Calculations on Ca2 O8 Pd3 [C2/m] with r2SCAN, at 300 K with vibrations yield a mean atomic volume at T = 300 K (r²SCAN, lattice vibrations included) of 12.86 Å3/atom. Calculations on Sm [Fm-3m] with r2SCAN, at 300 K with vibrations yield a mean atomic volume at T = 300 K (r²SCAN, lattice vibrations included) of 34.05 Å3/atom. Measurements on Sm (P63/mmc) find a volume of 33.79 Å³/atom (diffraction). Calculations on stannite CuZn2GaS4 with r2SCAN, at 300 K with vibrations yield a mean atomic volume at T = 300 K (r²SCAN, lattice vibrations included) of 19.26 Å3/atom. Experimentally, it has a volume of 19.03 Å³/atom (299 K, diffraction).